DFT results

Formula	Symmetry	Theory	Result	measured
rock-salt SrO	Fm-3m	DFT-r2SCAN	modulus of rigidity (G) 59.9 GPa; elastic modulus (E) 148 GPa; lateral contraction ratio ν 0.24; mass density 5.01 g/cm^3; bulk modulus of elasticity 93.8 GPa; universal anisotropy 0.04	shear modulus 59 GPa (rocksalt), Young's modulus 146.9 GPa (240 K, Hill average of single-crystal elastic constants), Poisson's ratio 0.235 (isotropic average of measured elastic constants), density 5.1 g/cm³ (cubic, 298 K), bulk modulus 91 GPa (halite, 298 K, isothermal)
Ta3Mo3N4	P4mm	r2SCAN+rVV10	modulus of rigidity (G) 185 GPa; elastic modulus (E) 469 GPa	-
Cu4Zn3Ga2 intermetallic	R-3m	DFT-r2SCAN	modulus of rigidity (G) 35.5 GPa; elastic modulus (E) 96.4 GPa; lateral contraction ratio ν 0.36; mass density 7.99 g/cm^3; bulk modulus of elasticity 113 GPa; universal anisotropy 6.4	-
ScNiCu4 intermetallic	F-43m	DFT-r2SCAN	modulus of rigidity (G) 52.3 GPa; elastic modulus (E) 140 GPa; lateral contraction ratio ν 0.34; mass density 7.68 g/cm^3; bulk modulus of elasticity 145 GPa; universal anisotropy 0.00	-
C36H44	P-1	r2SCAN+rVV10	modulus of rigidity (G) 6.9 GPa; elastic modulus (E) 17.9 GPa; lateral contraction ratio ν 0.29; mass density 1.24 g/cm^3; bulk modulus of elasticity 13.3 GPa; universal anisotropy 2.9	-
Zr2Cu2In	P42/mnm	DFT-r2SCAN	modulus of rigidity (G) 64.6 GPa; elastic modulus (E) 165 GPa; lateral contraction ratio ν 0.28; mass density 7.90 g/cm^3; bulk modulus of elasticity 123 GPa; universal anisotropy 0.17	-
Ba2Pd3ZnGa4 intermetallic	P-4m2	DFT-r2SCAN	modulus of rigidity (G) 12.6 GPa; elastic modulus (E) 35.6 GPa; lateral contraction ratio ν 0.41; mass density 7.26 g/cm^3; bulk modulus of elasticity 69.1 GPa; universal anisotropy 8.4	-
rock-salt TaC	Fm-3m	DFT-r2SCAN	modulus of rigidity (G) 232 GPa; elastic modulus (E) 567 GPa; lateral contraction ratio ν 0.22; mass density 14.4 g/cm^3; bulk modulus of elasticity 341 GPa; universal anisotropy 0.28	shear modulus 216 GPa (room-temperature experiment of Brown et al. 1966), Young's modulus 560 GPa, Poisson's ratio 0.24 (face centered cubic), density 14.3 g/cm³ (298 K), bulk modulus 344 GPa (room-temperature experiment of Brown et al. 1966)
As	I213	r2SCAN+rVV10	modulus of rigidity (G) 15 GPa; elastic modulus (E) 39 GPa	As (R-3m): Young's modulus 75.8 GPa
Ti2InN MAX phase	-	DFT-r2SCAN	modulus of rigidity (G) 94.8 GPa; elastic modulus (E) 235 GPa; lateral contraction ratio ν 0.24; mass density 6.52 g/cm^3; bulk modulus of elasticity 150 GPa; universal anisotropy 0.08	density 6.54 g/cm³ (hexagonal, X-ray density)
Fe4GaSb12	Im-3	DFT-r2SCAN	modulus of rigidity (G) 50.3 GPa; elastic modulus (E) 123 GPa; lateral contraction ratio ν 0.22; mass density 7.44 g/cm^3; bulk modulus of elasticity 74.0 GPa; universal anisotropy 0.32	-
Sr5Ca2 intermetallic	C2/c	DFT-r2SCAN	modulus of rigidity (G) 7.1 GPa; elastic modulus (E) 18.2 GPa; lateral contraction ratio ν 0.27; mass density 2.34 g/cm^3; bulk modulus of elasticity 13.4 GPa; universal anisotropy 1.0	-
FeNi4 intermetallic	I4/m	DFT-r2SCAN	modulus of rigidity (G) 94 GPa; elastic modulus (E) 246 GPa	-
FeNi5Al6 intermetallic	Cmmm	DFT-r2SCAN	modulus of rigidity (G) 92.6 GPa; elastic modulus (E) 235 GPa; lateral contraction ratio ν 0.27; mass density 6.00 g/cm^3; bulk modulus of elasticity 171 GPa; universal anisotropy 1.2	-
Ti3GeN2	P6_3/mmc	DFT-PBEsol	modulus of rigidity (G) 126.8 GPa; elastic modulus (E) 317 GPa	-
AlVO4 (aluminum vanadium oxide)	P3_121	r2SCAN+rVV10	modulus of rigidity (G) 17 GPa; elastic modulus (E) 40 GPa	-
Pd5SbSe	P4/mmm	DFT-r2SCAN	modulus of rigidity (G) 27 GPa; elastic modulus (E) 76 GPa	-
ZrV(PO4)2	C2/m	r2SCAN+U	modulus of rigidity (G) 59.2 GPa; elastic modulus (E) 147 GPa; lateral contraction ratio ν 0.24; mass density 3.86 g/cm^3; bulk modulus of elasticity 82.8 GPa; universal anisotropy 0.95	-
MnCu12Ga3	P4/mmm	DFT-r2SCAN	modulus of rigidity (G) 49 GPa; elastic modulus (E) 132 GPa	-
CaIn7 intermetallic	Fm-3m	DFT-r2SCAN	modulus of rigidity (G) 12 GPa; elastic modulus (E) 33 GPa	-
Li6Si2O7	P-42_1m	DFT-r2SCAN	modulus of rigidity (G) 60.7 GPa; elastic modulus (E) 148 GPa; lateral contraction ratio ν 0.22; mass density 2.44 g/cm^3; bulk modulus of elasticity 86.1 GPa; universal anisotropy 0.38	-
AuZn15	P-6m2	DFT-r2SCAN	modulus of rigidity (G) 33.8 GPa; elastic modulus (E) 90.8 GPa; lateral contraction ratio ν 0.34; mass density 8.56 g/cm^3; bulk modulus of elasticity 93.3 GPa; universal anisotropy 3.5	-
YPd3Al2 intermetallic	P6_3/mmc	DFT-r2SCAN	modulus of rigidity (G) 56.9 GPa; elastic modulus (E) 148 GPa; lateral contraction ratio ν 0.30; mass density 7.45 g/cm^3; bulk modulus of elasticity 125 GPa; universal anisotropy 0.06	-
ordered Hf0.5Ti0.5N	P4/mmm	DFT-r2SCAN	modulus of rigidity (G) 181 GPa; elastic modulus (E) 448 GPa; lateral contraction ratio ν 0.24; mass density 9.90 g/cm^3; bulk modulus of elasticity 283 GPa; universal anisotropy 0.27	-